First-principles data

film of Ta (110) on orthorhombic perovskite-type NaTaO3 (120) by r²SCAN+rVV10 -> interlayer distance at the interface 1.26 Å
RaGa(BO3)F2 [P6_3/m, hexagonal] by DFT (r2SCAN) -> average Bader volume of Ra 26.0 Å^3, average Bader volume of Ga 7.6 Å^3, average Bader volume of B 1.5 Å^3, average Bader volume of O 14.1 Å^3, average Bader volume of F 13.7 Å^3
Mg3Rh [P63cm] by DFT (r2SCAN) -> atomic volume 18 Å³ per atom [expt.: volume = 18.62 Å³/atom (diffraction)]
Nb6MoPd [I4/mmm], -1.5% biaxial strain in the (110) plane by DFT (r2SCAN) -> density of states N(E) averaged over approximately EF ± 0.2 eV 0.742 states/eV per atom, strain energy per atom 6.795 meV atom⁻¹, half-trace of the in-plane stress tensor (compression negative) -4.032 GPa